crystal, space group, case, experiment, method, remark, result
Ba3Nb16O23, "Cmmm, no. 65", -, -, r2SCAN meta-GGA, -, CV at 50 K 113 J/(mol K); CV at 100 K 349 J/(mol K); CV at 200 K 676 J/(mol K); CV at 298 K 836 J/(mol K); CV at 600 K 987 J/(mol K); CV at 1000 K 1025 J/(mol K)
VNi2Pt, "I4/mmm, no. 139", -, -, r2SCAN meta-GGA, -, energy above the ground-state hull 41 meV/atom; crystal binding energy relative to isolated atoms 5.25 eV atom⁻¹; Fermi-level density of states 0.66 per eV per atom; Sommerfeld constant without mass enhancement 6.20 mJ/(mol K²); mass per unit volume 12.32 g cm⁻³; E_form (SOC) -0.339 eV atom⁻¹
AlNb4, "I4/m, no. 87", -, -, PBEsol+DMFT, -, Sommerfeld constant 15.725 mJ/(mol K²)
Ca3In2Ga3, "Cmcm, no. 63", -, -, r2SCAN meta-GGA, -, energy above the ground-state hull 42 meV/atom; crystal binding energy relative to isolated atoms 3.00 eV atom⁻¹; Fermi-level density of states 0.25 per eV per atom; Sommerfeld constant without mass enhancement 4.72 mJ/(mol K²); mass per unit volume 4.72 g cm⁻³
Ti2VS4Te2, "P3m1, no. 156", on the lattice of W2VS4Te2, -, PBEsol+DMFT, -, Sommerfeld constant 40.320 mJ/(mol K²)
NbAg8, I4/mmm, -, -, PBEsol+DMFT, -, Sommerfeld constant 23.661 mJ/(mol K²)
InTaS2, "P-6m2, no. 187", -, -, r2SCAN meta-GGA, -, entropy of lattice vibrations at 50 K 21.6 J/(mol K); entropy of lattice vibrations at 100 K 50.8 J/(mol K); entropy of lattice vibrations at 200 K 97.6 J/(mol K); entropy of lattice vibrations at 298 K 131.6 J/(mol K); entropy of lattice vibrations at 600 K 197.2 J/(mol K); entropy of lattice vibrations at 1000 K 247.2 J/(mol K)
Hf6IrGa2, "P-62m, no. 189", -, -, r2SCAN meta-GGA, -, energy above the ground-state hull 41 meV/atom; crystal binding energy relative to isolated atoms 6.20 eV atom⁻¹; Fermi-level density of states 0.97 per eV per atom; Sommerfeld constant without mass enhancement 20.61 mJ/(mol K²); mass per unit volume 13.09 g cm⁻³; E_form (SOC) -0.545 eV atom⁻¹
niobium diboride (NbB2), "P6_3/mmc, no. 194", -, "NbB2 (P6/mmm): Sommerfeld coefficient = 2.22 mJ/(mol K²) (roughly, below 10 K, by relaxation calorimetry, on a polycrystal)", PBEsol+DMFT, -, Sommerfeld constant 0.687 mJ/(mol K²)
Ta3Ru4Sn, "Pmmm, no. 47", -, -, r2SCAN meta-GGA, -, energy above the ground-state hull 86 meV/atom; crystal binding energy relative to isolated atoms 6.86 eV atom⁻¹; Fermi-level density of states 0.76 per eV per atom; Sommerfeld constant without mass enhancement 14.32 mJ/(mol K²); mass per unit volume 13.94 g cm⁻³; E_form (SOC) -0.325 eV atom⁻¹
La6SiSb2Te3, C2/m, -, -, r2SCAN+rVV10, -, energy above the ground-state hull 7 meV/atom; crystal binding energy relative to isolated atoms 5.22 eV atom⁻¹; Fermi-level density of states 0.39 per eV per atom; Sommerfeld constant without mass enhancement 11.0 mJ/(mol K²); mass per unit volume 6.11 g cm⁻³; E_form (SOC) -1.616 eV atom⁻¹
YSc(BO3)2, "R-3, no. 148", -, -, r2SCAN meta-GGA, -, CV at 50 K 19 J/(mol K); CV at 100 K 61 J/(mol K); CV at 200 K 122 J/(mol K); CV at 298 K 159 J/(mol K); CV at 600 K 212 J/(mol K); CV at 1000 K 234 J/(mol K)
CaLaAsSe, "R3m, no. 160", -, -, r2SCAN+rVV10, -, entropy of lattice vibrations at 50 K 16.0 J/(mol K); entropy of lattice vibrations at 100 K 53.6 J/(mol K); entropy of lattice vibrations at 200 K 111.6 J/(mol K); entropy of lattice vibrations at 298 K 148.8 J/(mol K); entropy of lattice vibrations at 600 K 217.2 J/(mol K); entropy of lattice vibrations at 1000 K 268.0 J/(mol K)
amorphous Si71P18Ca11 oxide, -, -, -, r2SCAN+rVV10, a learned potential made the glass, vibrational entropy at 300 K 1.82 k_B per atom; energy of zero-point motion 102 meV/atom
MgFeGaO4, "Imma, no. 74", -, -, r2SCAN+U, -, CV at 50 K 9.8 J/(mol K); CV at 100 K 40.6 J/(mol K); CV at 200 K 98.7 J/(mol K); CV at 298 K 130.2 J/(mol K); CV at 600 K 161.7 J/(mol K); CV at 1000 K 169.4 J/(mol K)
aluminum fluoride oxide (AlOF), "P-6m2, no. 187", -, -, "r2SCAN, harmonic", -, upper edge divided by lower edge of the lowest-frequency gap in the r2SCAN phonon spectrum (set to 1 without a gap) 1; zero-point energy (r2SCAN) 82.8 meV/atom; r2SCAN vibrational entropy at 298 K 42.3 J/(mol K)
MnCo3, P63/mmc, -, -, PBEsol+DMFT, -, Sommerfeld constant 36.936 mJ/(mol K²)
MgAg12Ga3, "P4/mmm, no. 123", -, -, r2SCAN meta-GGA, -, energy above the ground-state hull 29 meV/atom; crystal binding energy relative to isolated atoms 2.81 eV atom⁻¹; Fermi-level density of states 0.31 per eV per atom; Sommerfeld constant without mass enhancement 11.7 mJ/(mol K²); mass per unit volume 9.29 g cm⁻³
PaFe2, "Fd-3m, no. 227", -, -, "r2SCAN, harmonic", -, upper edge divided by lower edge of the lowest-frequency gap in the r2SCAN phonon spectrum (set to 1 without a gap) 1.19; zero-point energy (r2SCAN) 27.1 meV/atom; r2SCAN vibrational entropy at 298 K 114.3 J/(mol K)
NbAu2, "Cmcm, no. 63", "(001)-oriented surface, 4.8 Å film", -, PBEsol+DMFT, -, Sommerfeld constant 3.357 mJ/(mol K²)
Hf2Fe2Al, "Cmmm, no. 65", -, -, r2SCAN meta-GGA, -, energy above the ground-state hull 190 meV/atom; crystal binding energy relative to isolated atoms 5.29 eV atom⁻¹; Fermi-level density of states 0.57 per eV per atom; Sommerfeld constant without mass enhancement 6.70 mJ/(mol K²); mass per unit volume 9.95 g cm⁻³; E_form (SOC) -0.162 eV atom⁻¹
Mg3PtGa, "P2_1/c, no. 14", -, -, r2SCAN meta-GGA, -, energy above the ground-state hull 75 meV/atom; crystal binding energy relative to isolated atoms 3.23 eV atom⁻¹; Fermi-level density of states 0.32 per eV per atom; Sommerfeld constant without mass enhancement 3.70 mJ/(mol K²); mass per unit volume 5.96 g cm⁻³; E_form (SOC) -0.486 eV atom⁻¹
CdGaSbSe, "R3m, no. 160", -, -, r2SCAN+rVV10, -, CV at 50 K 40.4 J/(mol K); CV at 100 K 71.6 J/(mol K); CV at 200 K 90.8 J/(mol K); CV at 298 K 95.6 J/(mol K); CV at 600 K 98.8 J/(mol K); CV at 1000 K 99.2 J/(mol K)
AuInGa4, "C2/m, no. 12", -, -, r2SCAN meta-GGA, -, energy above the ground-state hull 114 meV/atom; crystal binding energy relative to isolated atoms 2.88 eV atom⁻¹; Fermi-level density of states 0.38 per eV per atom; Sommerfeld constant without mass enhancement 5.46 mJ/(mol K²); mass per unit volume 8.41 g cm⁻³; E_form (SOC) -0.027 eV atom⁻¹
NiZr, "P2_1/m, no. 11", -, "NiZr (CrB type, Cmcm): Sommerfeld coefficient = 4 mJ/(mol K²)", PBEsol+DMFT, -, Sommerfeld constant 3.354 mJ/(mol K²)
DyH3, P-3c1, -, "DyH3 (hexagonal, P-3c1): density = 7.1 g/cm³ (298 K)", r2SCAN meta-GGA, -, energy above the ground-state hull 0.0 meV/atom; Fermi-level density of states 0.005 per eV per atom; Sommerfeld constant without mass enhancement 0.044 mJ/(mol K²); mass per unit volume 7.26 g cm⁻³
AgCu3F6, "C2/m, no. 12", -, -, r2SCAN meta-GGA, -, CV at 50 K 66 J/(mol K); CV at 100 K 136 J/(mol K); CV at 200 K 201 J/(mol K); CV at 298 K 224 J/(mol K); CV at 600 K 243 J/(mol K); CV at 1000 K 247 J/(mol K)
SiO2, C2/c, -, SiO2 (phase not stated): standard entropy = 42 J/(mol K) (298 K), "a learned potential, harmonic, on a structure that the potential relaxed and DFT didn't", -, "MLIP ratio of the top to the bottom of the first phonon gap (1 if gapless) 1.2; EZP (ML potential) 107.0 meV/atom; S_vib (298 K, MLIP) 38.7 J/(mol K)"
SiC1.273 glass (ρ = 2.537 g/cm³), -, -, -, r2SCAN+rVV10, a learned potential made the glass; the glass is under strong stress, vibrational entropy at 300 K 1.29 k_B per atom; energy of zero-point motion 102 meV/atom
Cd4SSe2Te, P-4m2, -, -, r2SCAN meta-GGA, -, wavenumber of the lowest-lying optical phonon at the Brillouin zone centre (negative if imaginary) 32.65 1/cm; linear CTE α_avg (300 K) 5.072 ×10⁻⁶ K⁻¹; macroscopic Grüneisen parameter at 300 K 0.572; heat capacity at 300 K under constant pressure 192.16 J/(mol K); entropy at 298.15 K 340.48 J/(mol K)
InAl2BiSb2, "I-4m2, no. 119", -, -, "r2SCAN+rVV10, quasi-harmonic to first order, at constant pressure, with the electrons' part, if any", -, heat capacity at constant pressure at 300 K (r2SCAN) 140.4 J/(mol K)
"SiCN:H glass (81 at.% Si, 5 at.% C, 7 at.% N and 7 at.% H, ρ = 2.258 g/cm³)", -, -, -, r2SCAN+rVV10, a learned potential made the glass, vibrational entropy at 300 K 2.14 k_B per atom; energy of zero-point motion 77.9 meV/atom